First-principles data

As measured, unstrained ScNiSb (F-43m) has a band gap of 0.38 eV (Arrhenius fit of resistivity).
Task: estimate the GW (G0W0 from PBE) result for half-Heusler ScNiSb (#216) (under biaxial strain of +2.25% in the (001) plane).
Answer: calculated band gap 0.5 eV